Ba2CeThN4 (space group P2/m)
functional: r²SCAN
mean atomic volume: 19.3 Å³/atom

monoclinic CaY2Te2Se2 (space group No. 10)
functional: r2SCAN+rVV10
mean atomic volume: 31.2 Å³/atom

orthorhombic intermetallic IrIn2 (space group No. 70), (001) in-plane biaxial strain of -3%
functional: PET-MAD-S 1.6 (machine-learned potential)
mean atomic volume: 19.3 Å³/atom

trigonal Cs6OSe2 (space group No. 164), pressurized to 1 GPa
functional: r²SCAN
mean atomic volume: 36.9 Å³/atom

PdTe2 (space group P-3m1)
functional: HSE06
mean atomic volume: 24.4 Å³/atom
experiment: volume = 23.90 Å³/atom (113 K, diffraction)

SnGe4Se4Te (space group R3m), -0.75% biaxial strain in the (0001) plane
functional: LDA
mean atomic volume: 23.1 Å³/atom

tetragonal BaPt2As (barium platinum arsenide) (space group No. 122), pressurized to 1 GPa
functional: HSE06
mean atomic volume: 27.3 Å³/atom

orthorhombic intermetallic Ti3NbIr2 (space group No. 65)
functional: r²SCAN
mean atomic volume: 15.4 Å³/atom

tetragonal intermetallic YCu2Sn2 (space group No. 129), (001) in-plane biaxial strain of +2%
functional: r2SCAN+D3(BJ)-ATM
mean atomic volume: 20.4 Å³/atom

rhombohedral Ba3MnThS6 (barium manganese thorium sulfide) (space group No. 167)
functional: r2SCAN+rVV10
mean atomic volume: 26.5 Å³/atom

tetragonal intermetallic ScAu2 (space group No. 139)
functional: rVV10
mean atomic volume: 19.1 Å³/atom

rhombohedral cadmium selenide (CdSe) (space group No. 166)
functional: HSE06+D3
mean atomic volume: 27.9 Å³/atom
experiment: CdSe (P63mc): volume = 28.05 Å³/atom (diffraction)

tetragonal intermetallic Nb2Ni3RhAl6 (space group No. 107), pressurized to 5 GPa
functional: SG4
mean atomic volume: 13.2 Å³/atom

tetragonal intermetallic CaV2Ir2 (space group No. 139)
functional: r²SCAN
mean atomic volume: 18.2 Å³/atom

tetragonal ScZrN2 (scandium zirconium nitride) (space group No. 141)
functional: revTPSS
mean atomic volume: 11.7 Å³/atom

monoclinic Zr4Nb2Al3C3 (zirconium niobium aluminum carbide) (space group No. 15)
functional: r²SCAN
mean atomic volume: 16.3 Å³/atom

ZrIrP (space group P-62m)
functional: HSE06
mean atomic volume: 15.3 Å³/atom

cubic intermetallic PtCu3 (space group No. 221), (001) in-plane biaxial strain of +2.4%
functional: PBEsol+SOC
mean atomic volume: 12.4 Å³/atom

tetragonal intermetallic YSc2Pd3 (space group No. 123)
functional: r²SCAN
mean atomic volume: 19.0 Å³/atom

tetragonal La2MgRh3P4 (lanthanum magnesium rhodium phosphide) (space group No. 115)
functional: r²SCAN
mean atomic volume: 17.7 Å³/atom

monoclinic Hf2NiSi2 (hafnium nickel silicide) (space group No. 12), (001) in-plane biaxial strain of +2.4%
functional: r²SCAN
mean atomic volume: 15.9 Å³/atom

orthorhombic intermetallic Sr3Rh3Sn (space group No. 63)
functional: r²SCAN
mean atomic volume: 25.0 Å³/atom

hexagonal intermetallic Y3Mg2Cu3 (space group No. 193)
functional: r²SCAN
mean atomic volume: 21.3 Å³/atom

monoclinic CuCr2O5 (copper chromium oxide) (space group No. 15)
functional: r2SCAN+U
mean atomic volume: 9.9 Å³/atom

tetragonal SmRuAsO (space group No. 129)
functional: r²SCAN
mean atomic volume: 17.0 Å³/atom

rhombohedral CsPuTe2 (cesium plutonium telluride) (space group No. 166)
functional: r2SCAN+rVV10
mean atomic volume: 40.9 Å³/atom

monoclinic C18H10Cl2Sb2O4 (space group No. 14)
functional: rVV10
mean atomic volume: 11.8 Å³/atom

tetragonal intermetallic AlSc2In (space group No. 123)
functional: r²SCAN
mean atomic volume: 20.9 Å³/atom

monoclinic Cs3Tb2DyS6 (cesium terbium dysprosium sulfide) (space group No. 12)
functional: r2SCAN+rVV10
mean atomic volume: 28.7 Å³/atom

tetragonal intermetallic Co2MoAl (space group No. 123)
functional: r²SCAN
mean atomic volume: 12.4 Å³/atom

monoclinic Sr2ZnGeN (space group No. 11)
functional: vdW-DF2
mean atomic volume: 25.2 Å³/atom

ScFeC2 (space group P4/nmm)
functional: r²SCAN
mean atomic volume: 10.3 Å³/atom